Computed values

When a K<sub>Ba</sub> center in BaWO<sub>4</sub> (barium tungsten oxide) in P2<sub>1</sub>/c, no. 14 (site 4e at 0.5 0.56 0.85, in the growth that favours it most) is calculated with r2SCAN with HSE06 band edges, the E<sub>f</sub>(q = +1, E<sub>F</sub> = E<sub>VBM</sub>) is 0.62 eV, the E<sub>f</sub>(q = 0, E<sub>F</sub> = E<sub>VBM</sub>) is 1.51 eV and the E<sub>f</sub>(q = -1, E<sub>F</sub> = E<sub>VBM</sub>) is 2.67 eV.
We ran r2SCAN+rVV10 on the Er-Mg-Ru compound Er<sub>2</sub>Mg<sub>3</sub>Ru in P4/mmm, no. 123 and found that its theoretical density is 6.17 g cm⁻³, its energy relative to the most stable decomposition products is -4 meV/atom and its DOS at E<sub>F</sub> is 0.41 per eV per atom.
We ran r²SCAN on Li2O2 in R3m and found that its volume per atom is 8.1 Å³ per atom. Measurements on Li2O2 (P63/mmc) find a volume of 8.47 Å³/atom (diffraction).
We ran r²SCAN on the Nb-Al-Co compound NbAl<sub>2</sub>Co in I4/mmm, no. 139 (spins alternating (110) planes) and found that its density of states N(E) averaged over approximately E<sub>F</sub> ± 0.4 eV is 0.717 states/eV per atom and its highest spin moment of any atom is 1.781 Bohr magnetons.
We ran r2SCAN+rVV10 on Ti<sub>2</sub>WSe<sub>6</sub> (titanium tungsten selenide) in C2/m, no. 12 and found that its volume per atom is 21.9 Å³ per atom.
When the In<sub>0.25</sub>Ga<sub>0.75</sub>P<sub>0.3125</sub>Sb<sub>0.6875</sub>/InAs heterojunction, (001) orientation, at the in-plane lattice constant of GaSb is calculated with HSE06 with spin–orbit coupling, the VBO (In<sub>0.25</sub>Ga<sub>0.75</sub>P<sub>0.3125</sub>Sb<sub>0.6875</sub> − InAs) is 0.463 eV and the theoretical energy gap of InAs is 0.263 eV.
We ran OFR2 on Sc<sub>2</sub>SnTeSe<sub>4</sub> in P1, no. 1 (remark: doubtful: it includes the strain energy of another functional's geometry) and found that its formation energy from the elements is -0.98 eV per atom.
We ran r²SCAN on the Y-Co-Pd compound Y<sub>3</sub>Co<sub>2</sub>Pd in P4/mmm, no. 123 and found that its Y 4d contribution to N(E<sub>F</sub>) in states per eV per Y atom is 0.42, its Co 3d contribution to N(E<sub>F</sub>) in states per eV per Co atom is 0.16 and its Pd 4d contribution to N(E<sub>F</sub>) in states per eV per Pd atom is 0.079.
We ran r²SCAN on LiVOF<sub>4</sub> in P2<sub>1</sub>/c, no. 14 and found that its occupation n_3d per V atom is 2.7, its centre of gravity of the occupied V 3d states with respect to the top of the valence band is -2.84 eV, its occupation n_2p per O atom is 4.4, its centre of gravity of the occupied O 2p states with respect to the top of the valence band is -1.21 eV, its occupation n_2p per F atom is 5.6 and its centre of gravity of the occupied F 2p states with respect to the top of the valence band is -1.94 eV.
When Zr on Mg's site in MgO in Fm-3m (in the growth that favours it most) is calculated with r2SCAN with HSE06 band edges, the E<sub>f</sub>(q = +2, E<sub>F</sub> = E<sub>VBM</sub>) is -6.89 eV, the E<sub>f</sub>(q = +1, E<sub>F</sub> = E<sub>VBM</sub>) is -1.94 eV, the E<sub>f</sub>(q = 0, E<sub>F</sub> = E<sub>VBM</sub>) is 3.95 eV and the E<sub>f</sub>(q = -1, E<sub>F</sub> = E<sub>VBM</sub>) is 10.70 eV.
We ran r2SCAN with HSE06 band edges on a Eu<sub>Zr</sub> center in Zr<sub>5</sub>Ti<sub>7</sub>O<sub>24</sub> (zirconium titanium oxide) in Pc, no. 7 (site 2a at 0.78 0.25 0.72) (remark: further charges may be stable) and found that its double acceptor level (−1/−2) above E<sub>v</sub> is 3.62 eV and its double acceptor level (−1/−2) below E<sub>c</sub> is 1.22 eV.
We ran r²SCAN on K<sub>2</sub>ZnGeSe<sub>4</sub> in I-42m, no. 121 and found that its theoretical density is 4.18 g cm⁻³, its energy relative to the most stable decomposition products is 6 meV/atom and its cohesive energy per atom is 3.12 eV per atom.
We ran DFT-LDA on C<sub>5</sub>Br<sub>8</sub>F<sub>4</sub>N<sub>2</sub>O in C2/c, no. 15 and found that its harmonic average of the effective mass of holes over crystal directions is 2.470 mₑ.
We ran HSE06 with spin–orbit coupling on TeSe<sub>3</sub>O in P1, no. 1 and found that its intrinsic Seebeck coefficient at 900 K with DOS scattering is -262 uV/K.
When MgV2Se4 in C2/m is calculated with r2SCAN+rVV10, the volume per atom is 20.2 Å³ per atom.
When a Te<sub>Na</sub> center in Na<sub>2</sub>Te<sub>2</sub>O<sub>5</sub> in C2/c, no. 15 (site 8f at 0.17 0.01 0.71) is calculated with r2SCAN with HSE06 band edges (remark: further charges may be stable), the transition level (+3/+1) above E<sub>v</sub> is 1.48 eV, the transition level (+3/+1) below E<sub>c</sub> is 2.61 eV, the transition level (+1/−1) above E<sub>v</sub> is 2.29 eV and the transition level (+1/−1) below E<sub>c</sub> is 1.80 eV.
When Ba2ScRuO6 in No. 225 is calculated with r²SCAN, the energy above hull (E<sub>hull</sub>) is 0.0 meV/atom, the cohesive energy per atom is 5.91 eV per atom and the theoretical density is 6.37 g cm⁻³.
When Mg<sub>3</sub>ZnAl<sub>3</sub>Ge<sub>2</sub> (magnesium zinc aluminum germanide) in P-62m, no. 189 is calculated with r²SCAN, the average atomic basin volume of magnesium from Bader analysis is 6.6 Å3, the average atomic basin volume of zinc from Bader analysis is 28.0 Å3, the average atomic basin volume of aluminum from Bader analysis is 13.5 Å3 and the average atomic basin volume of germanium from Bader analysis is 36.2 Å3.
We ran r2SCAN+rVV10 on Bi<sub>2</sub>Ge<sub>3</sub>S<sub>6</sub> in R3m, no. 160 and found that its R(450 nm) is 46 %, its R(550 nm) is 46 %, its R(633 nm) is 45 % and its R(650 nm) is 45 %.
We ran r2SCAN+rVV10 with HSE06 band edges on Fm-3m KCl(100) on R-3m NaLuS2(10-14) and found that its VBO (KCl − NaLuS<sub>2</sub>) is -2.09 eV and its CBO (KCl − NaLuS<sub>2</sub>) is 1.26 eV.
When the Ba-Mg-Ga compound Ba<sub>2</sub>MgGa<sub>3</sub> in Cm, no. 8 is calculated with r²SCAN, the NN Ga–Ga separation is 2.68 angstrom, the nearest-neighbour bond length d(Mg–Ga) is 2.88 angstrom and the nearest-neighbour bond length d(Ba–Ga) is 3.37 angstrom.
When TiAl<sub>3</sub>N<sub>4</sub> (titanium aluminum nitride) in Pm-3m, no. 221 is calculated with r²SCAN, the volume per atom is 8.7 Å³ per atom.
We ran r2SCAN shifted to the HSE06 gap on Na<sub>3</sub>Ag<sub>2</sub>HP<sub>4</sub>O<sub>14</sub> in P-1, no. 2 and found that its long-wavelength index of refraction is 1.76, its ε<sub>∞</sub> is 3.11, its n at 589 nm is 1.98, its long-wavelength Δn is 0.393, its birefringence value (Δn) at λ = 589 nm is 0.836 and its direct absorption onset at α = 1 μm⁻¹ is 2.42 eV.
We ran r²SCAN on Rh<sub>4</sub>Si<sub>3</sub>Sb in Pm, no. 6 and found that its imaginary dielectric function ε<sub>2</sub> (interband only) at 3 eV is 17 and its imaginary dielectric function ε<sub>2</sub> (interband only) at 5 eV is 12.